First-principles data

Formula & Symmetry & System & measured & Theory & Remark & Result \\
\hline
RbLiF2 & C2/c & - & volume 15.92 Å³/atom (diffraction) & r²SCAN & - & volume 15.6 Å³ per atom \\
BaPb3O4 & P-62c & - & - & r²SCAN & - & electrons per atom (filled shells, Ba 5p) 5.9; band centre from the valence band top (filled shells, Ba 5p) -11.50 eV; electrons per atom (filled shells, Pb 6s) 1.6; band centre from the valence band top (filled shells, Pb 6s) -5.92 eV; electrons per atom (filled shells, Pb 6p) 1.3; band centre from the valence band top (filled shells, Pb 6p) -2.24 eV \\
C16H10N2OS & P-1 & - & - & r2SCAN+rVV10 & - & elastic constant (C44) 6.6 GPa; elastic constant (C55) 8.2 GPa; elastic constant (C66) 6.6 GPa; elastic constant (C14) 0.0 GPa; elastic constant (C15) -5.8 GPa; elastic constant (C16) 3.6 GPa \\
Ti6AuSb2 & P-62m & - & - & r²SCAN & - & electrons per atom (filled shells, Sb 5p) 3.8; band centre from the Fermi level (filled shells, Sb 5p) -3.85 eV \\
Ca2Mg2SeS3 & Amm2 & - & - & GGA-PBEsol & doubtful: the cell and its end members may not have kept one structure & energy of mixing from CaMgS2 and CaMgSe2 in the Cmcm structure 7.654 meV/atom \\
Pd7Ag5 & Pmm2 & - & - & r²SCAN & - & states at the Fermi level per eV per atom of its element (Pd 4d) 1.00; states at the Fermi level per eV per atom of its element (Ag 4d) 0.055 \\
TiSiAs & P4/nmm & - & - & r²SCAN & - & elastic constant (C11) 272 GPa; elastic constant (C12) 80.0 GPa; elastic constant (C13) 59.3 GPa; elastic constant (C33) 270 GPa; elastic constant (C44) 84.5 GPa; elastic constant (C66) 141 GPa \\
Mg2CoSn & P63/mmc & +1% biaxial strain in the (0001) plane, other dimensions held & - & TPSS & - & computed band gap 0.00 eV \\
Ba2SiTe4 & P21/m & - & - & r2SCAN+rVV10 & the crystal is unstable & energy to give off solid Te 0.05 eV per Te atom \\
Ba2OTe & P4/nmm & - & - & r2SCAN+rVV10 and r2SCAN & - & electron Frohlich coupling 1.98; electron polaron binding 58 meV; electron polaron mass 0.58 m_e; hole Frohlich coupling 3.85; hole polaron binding 117 meV; mean longitudinal polar phonon 29 meV \\
La2Zn3In5 & Ibam & - & - & r²SCAN & - & mean Bader basin volume (La) 25.5 Å³; mean Bader basin volume (Zn) 19.5 Å³; mean Bader basin volume (In) 25.7 Å³ \\
Sb2TeSe2 & R3m & - & - & rev-vdW-DF2 & - & formation energy -0.22 eV per atom \\
Sn4GeSe5 & I4 & - & - & HSE06 with spin–orbit coupling & - & undoped conductivity over relaxation time (300 K) 0.0071 ×10¹⁸ per Ω m s; undoped conductivity over relaxation time (600 K) 0.46 ×10¹⁸ per Ω m s; undoped conductivity over relaxation time (900 K) 2.4 ×10¹⁸ per Ω m s \\
Ca3GdTe4 & Pmmm & - & - & r²SCAN & - & formation energy -1.81 eV per atom \\
Sc2W2Si2C & C2/m & - & - & r²SCAN & - & states at the Fermi level 0.22 per eV per atom \\
tetragonal TaAs(001)/α-Ta(100), fit 3 & - & - & - & r2SCAN+rVV10 & - & shortest distance across 2.80 Å \\
Ag3(PF6)Br2 & C2/m & - & - & r²SCAN & - & distance to the next valence band 0.31 eV \\
InAlPSb & P3m1 & (11-20) surface, 8.5 Å film & - & HISS & - & computed smallest direct gap 2.037 eV \\
cassiterite (SnO2) & - & H_i–V_Sn & - & PBE0 & v_Sn–H_i(+1) can rearrange into a lower defect; the host may rearrange around v_Sn–H_i(+1); the host may rearrange around v_Sn–H_i(0); v_Sn–H_i can rearrange into a lower defect & transition level above valence band (+1/0) 1.75 eV \\
Ba4Al3Ge5 & P-6m2 & - & - & r²SCAN & - & resistivity times mean free path along worst axis 88.4 ×10⁻¹⁶ Ω m² \\
CuNi2TeO6 & P1 & - & - & r2SCAN+U & - & energy above hull 31 meV/atom; density 6.37 g/cm³; formation energy with spin-orbit coupling -1.128 eV/atom \\
BaAg2SiSe2S2 & C2 & - & - & r2SCAN and r2SCAN+rVV10 & - & static dielectric constant 11.3 \\
Sc6Pt5In & Cmmm & - & - & r²SCAN & - & permittivity at 633 nm (ε1) -4.3; permittivity at 633 nm (ε2) 7.7 \\
Cu2InAlTe4 & I-42m & F on Te's site & - & HSE & further charges may be stable & transition level above valence band (+1/-1) 0.58 eV; transition level below conduction band (+1/-1) 0.61 eV \\